Reported measurements

According to lab measurements, RbClO4 (Pnma, by nuclear magnetic resonance, on a single crystal, for Rb) has a field gradient asymmetry of 0.21.